First-principles data

## HfZrGe$_2$O$_8$ (space group Cm), at 15 gigapascals
r²SCANh+SOC results
volume: 11 Å³/atom

## Be27PoS26 (space group P3m1)
r²SCAN results
volume: 15 Å³/atom

## IrPtCuGa (space group F$\bar{4}$3m)
LDA results
volume: 13 Å³/atom

## Mn$_{21}$Ga$_2$C$_6$ (space group C2)
r²SCAN results
volume: 11 Å³/atom

## TiZn2Ge (space group C2/m)
PET-MAD-S 1.6 (machine-learned potential) results
volume: 15 Å³/atom

## Mg$_2$CdIO$_6$ (space group R3)
r²SCAN results
volume: 12 Å³/atom

## CsSc8Te10 (space group P-3)
r²SCAN results
volume: 29 Å³/atom

## BaRuIrO$_6$ (space group P312)
r²SCAN results
volume: 15 Å³/atom

## Ag$_2$SnSeS$_2$ (space group Cmc2$_1$)
r²SCAN+rVV10 results
volume: 25 Å³/atom

## MgCu$_2$SnSe$_3$Te (space group Cm)
PBEsol results
volume: 25 Å³/atom

## Zn$_2$SnSe$_4$ (space group I$\bar{4}$)
rVV10 results
volume: 26 Å³/atom

## YRhGaAl$_4$ (space group P4/mmm)
r²SCAN results
volume: 18 Å³/atom

## Ag$_3$ZrI$_2$Cl$_6$ (space group C2/m)
r²SCAN+rVV10 results
volume: 27 Å³/atom

## GdSn$_2$TaV$_8$O$_{28}$ (space group Pc)
r²SCAN results
volume: 17 Å³/atom

## HfSiS (space group P4/nmm)
r²SCAN results
volume: 17 Å³/atom
expt.: volume = 16.52 Å³/atom (diffraction)

## Y$_2$ZnAuAl$_4$ (space group Pm)
r²SCAN results
volume: 19 Å³/atom

## Ni$_3$GaGe$_2$ (space group P6/mmm)
PBEsol results
volume: 14 Å³/atom

## LuPO4 (space group I41/a)
r²SCAN results
volume: 10 Å³/atom
expt.: LuPO4 (I41/amd): volume = 11.45 Å³/atom (diffraction)

## YSeI (space group Pmmn), -2% biaxial strain in the (001) plane
rVV10 results
volume: 35 Å³/atom

## Mo3Cr (space group Immm)
MACE-MPA-0 (machine-learned potential) results
volume: 15 Å³/atom

## LaSc2Al3 (space group P4/mmm)
r²SCAN results
volume: 22 Å³/atom

## DyTeI (space group Pmmn)
r²SCAN+rVV10 results
volume: 38 Å³/atom

## TaIrCu (space group Imm2)
r²SCAN results
volume: 15 Å³/atom

## RhSnTe (space group P21/c)
r²SCAN results
volume: 23 Å³/atom

## LiO (space group P4$_2$/mnm)
HSE06 results
volume: 10 Å³/atom
expt.: LiO (P63/mmc): volume = 8.37 Å³/atom (diffraction)

## Mn$_2$FeNi (space group Pmm2)
LAK results
volume: 11 Å³/atom

## Au2CdGeS4 (space group I-42m)
r²SCAN results
volume: 23 Å³/atom

## CsVMoF$_6$ (space group Imma)
r²SCAN+U results
volume: 17 Å³/atom

## SC16 GaAs
GFN1-xTB (tight binding) results
volume: 22 Å³/atom
expt.: GaAs (F-43m): volume = 22.59 Å³/atom (diffraction)

## Na$_2$NpO$_3$ (space group C2/m)
r²SCAN results
volume: 14 Å³/atom

## TbCuAs2 (space group P4/nmm)
r²SCAN results
volume: 19 Å³/atom
expt.: volume = 18.83 Å³/atom (293 K, diffraction)

## Sr2IrGe (space group R3m)
LDA results
volume: 30 Å³/atom